Crystal & Symmetry & System & Method & Remark & Result & experimental value \\
\hline
a-TiO$_{2}$-Nb$_{2}$O$_{5}$-Lu$_{2}$O$_{3}$ (molar ratio 76.5:14.8:8.6) & - & - & r2SCAN+rVV10 & a learned potential made the glass & harmonic specific heat at 500 K 0.612 kJ/(kg K); harmonic specific heat at 600 K 0.634 kJ/(kg K) & - \\
trigonal Cs$_{2}$La$_{2}$SSe$_{3}$ & P3m1 & - & r2SCAN & - & lowest zone-centre optic mode frequency (negative when imaginary) 31.50 cm⁻¹; relative permittivity ε$_{r}$ (electronic contribution, averaged over directions) 4.705; n$_{∞}$ (orientational average) 2.169; n$_{e}$ − n$_{o}$ -0.182 & - \\
InSb & - & - & BEEF-vdW & - & single-crystal elastic constant C33 49.8 GPa; single-crystal elastic constant C44 24.0 GPa; single-crystal elastic constant C66 24.0 GPa & C44 30.2 GPa (single crystal, 300 K) \\
monoclinic ZrTiI$_{6}$ & C2/m & - & r2SCAN+U+rVV10 & - & shortest Zr–I bond length 2.86 Å; shortest Ti–I bond length 2.88 Å & - \\
hexagonal FeGe & P6/mmm & - & r2SCAN & - & bulk modulus B$_{0}$ 116 GPa & bulk modulus 135 GPa (hexagonal kagome parent cell, single crystal, high-pressure single-crystal XRD) \\
hexagonal GaN(11$\bar{2}$0)/Ruddlesden-Popper Ca$_{3}$Ti$_{2}$O$_{7}$(100) heterostructure & - & - & r2SCAN+rVV10 with HSE06 band edges & - & VBO (film relative to the substrate) 2.20 eV; CBO (film relative to the substrate) 1.37 eV & - \\
Rb4Ce3PuS8 & R-3m & - & r2SCAN+rVV10 & - & electron DOS effective mass 7.1 m_e; effective conduction band density of states (300 K) 4.7e+20 per cm³; E(next same-spin CB) − E(lowest CB) 0.05 eV; energy separation to the opposite-spin conduction band minimum 0.64 eV; hole DOS effective mass 20 m_e; N$_{v}$ at 300 K 2.2e+21 per cm³ & - \\
monoclinic LaYPd & P2$_{1}$/c & - & r2SCAN & - & hyperbolic spectral bandwidth Δ(ħω) 0.00 eV; mean interband ε″ (800–2500 nm) 43 & - \\
tetragonal LaPd$_{2}$Sb$_{2}$ & I4/mmm & - & r2SCAN & - & imaginary part of the dielectric constant due to interband transitions at 3 eV 8.4; imaginary part of the dielectric constant due to interband transitions at 5 eV 8.1 & - \\
orthorhombic CaAgGa & Pnma & - & r2SCAN & - & shortest Ag–Ga bond length 2.67 Å; shortest Ca–Ag bond length 3.14 Å & - \\
LaPtAl11 & C2/m & - & r2SCAN & - & average Bader charge of La 1.28 e; average Bader charge of Pt -4.01 e; average Bader charge of Al 0.25 e & - \\
(10$\bar{1}$7) rhombohedral Bi$_{2}$SnTe$_{4}$ surface & R$\bar{3}$m & outermost layer Te, subsurface Bi$_{2}$SnTe$_{2}$, from the bulk band edges & HSE06 & - & conduction band minimum below the vacuum level 3.99 eV & - \\